According to r2SCAN meta-GGA, LuPb₃ (Pmmn, orthorhombic) has an average volume per atom of 28.3 Å^3/atom.
According to r2SCAN+rVV10, TlYAgTe₄ (P4/nmm, tetragonal) has an average volume per atom of 29.3 Å^3/atom.
At the MACE-MPA-0 (machine-learned potential) level, GeSi₃ (Pmn2₁, orthorhombic) (+1.5% biaxial strain in the (001) plane) shows an average volume per atom of 21.4 Å^3/atom.
In the lab, KSnAs (P63mc) shows a volume of 31.21 Å³/atom (diffraction). At the PBEsol+D3(BJ) level, KSnAs (P6₃mc, hexagonal) shows an average volume per atom of 29.2 Å^3/atom.
At the r2SCAN meta-GGA level, V₄FeGe₃ (I4/mcm, tetragonal) shows an average volume per atom of 13.8 Å^3/atom.
In the lab, CdTe (F-43m) shows a volume of 34.01 Å³/atom (diffraction). According to GGA-PBE, CdTe (Fddd, orthorhombic) has an average volume per atom of 47.5 Å^3/atom.
At the HSE06 hybrid DFT level, LiIn(CO₃)₂ (C2/c, monoclinic) shows an average volume per atom of 10.8 Å^3/atom.
Experimentally, Re (P63/mmc) at ambient pressure has a volume of 14.71 Å³/atom (diffraction). According to GGA-PBEsol, hcp Re (P63/mmc) (at 7.5 GPa) has an average volume per atom of 14.3 Å^3/atom.
At the PET-OMAD-S (machine-learned potential) level, W₂Si₃ (I4/mmm, tetragonal) shows an average volume per atom of 13.6 Å^3/atom.
In the lab, CuI (F-43m) shows a volume of 27.74 Å³/atom (diffraction). At the r2SCAN meta-GGA level, CuI (Cmcm, orthorhombic) shows an average volume per atom of 25.2 Å^3/atom.
In the lab, CoO (Fm-3m) shows a volume of 9.68 Å³/atom (diffraction). At the r2SCAN+U level, CoO (P63/mmc) shows an average volume per atom of 9.7 Å^3/atom.
At the r2SCAN meta-GGA level, EuAl₂H₈ (I4/m, tetragonal) shows an average volume per atom of 16.0 Å^3/atom.
According to r2SCAN+rVV10, Rb₂(OH)Br (P2₁/m, monoclinic) has an average volume per atom of 25.5 Å^3/atom.
At the r2SCAN meta-GGA level, NaAu₂Al₂ (I4/mmm, tetragonal) shows an average volume per atom of 20.7 Å^3/atom.
According to optB86b-vdW, HgAuF₅ (P1̄, triclinic) has an average volume per atom of 15.5 Å^3/atom.
According to r2SCAN+U, K₂Ti₃F₁₁ (Amm2, orthorhombic) has an average volume per atom of 16.8 Å^3/atom.
At the GGA-PBEsol level, ZrCuGa₂ (P4/mmm, tetragonal) shows an average volume per atom of 15.7 Å^3/atom.
According to r2SCAN meta-GGA, TcAl₄ (Im3̄m, cubic) has an average volume per atom of 19.2 Å^3/atom.
At the r2SCAN+rVV10 level, CsCuF3 (I4/mcm) shows an average volume per atom of 15.8 Å^3/atom.
At the GGA-PBE level, FeCoPt₂ (P4/mmm, tetragonal) shows an average volume per atom of 13.8 Å^3/atom.
In the lab, unstrained Na2Se (Fm-3m) shows a volume of 26.31 Å³/atom (diffraction). According to GGA-PBEsol, antifluorite Na₂Se (-0.5% biaxial strain in the (111) plane) has an average volume per atom of 25.7 Å^3/atom.
At the r2SCAN meta-GGA level, CaLa₂B₂N₄ (Immm, orthorhombic) shows an average volume per atom of 14.1 Å^3/atom.
According to r2SCAN+rVV10, Ba₂PtAuSb₂ (P6̄m2, hexagonal) has an average volume per atom of 30.1 Å^3/atom.
When LaF3 (P-3c1) is measured, the volume is 13.80 Å³/atom (diffraction). At the r2SCAN meta-GGA level, LaF3 (P63/m) shows an average volume per atom of 16.5 Å^3/atom.
According to r2SCAN+rVV10, ScO(OH) (Pmn21) has an average volume per atom of 9.4 Å^3/atom.
At the GGA-PBEsol level, half-Heusler ScPtSb (F-43m) shows an average volume per atom of 20.9 Å^3/atom.
At the r2SCAN meta-GGA level, Cd₆In₅ (P4/mmm, tetragonal) shows an average volume per atom of 24.6 Å^3/atom.
At the r2SCAN meta-GGA level, NaSr₃SbO₆ (R3̄c, rhombohedral) shows an average volume per atom of 14.5 Å^3/atom.
According to HSE06 hybrid DFT, Ba2HfGeO6 (Fm-3m) has an average volume per atom of 13.0 Å^3/atom.
At the r2SCAN meta-GGA level, Pt3HgTl2 (P6/mmm) shows an average volume per atom of 21.6 Å^3/atom.
At the PET-OMAD-S+D3(BJ) (machine-learned potential) level, ZnCdTe2 (P-4m2) shows an average volume per atom of 29.9 Å^3/atom.
Experimentally, AgAlS2 (I-42d) has a volume of 20.80 Å³/atom (diffraction). According to HSE06 hybrid DFT, chalcopyrite AgAlS2 (I-42d) has an average volume per atom of 21.4 Å^3/atom.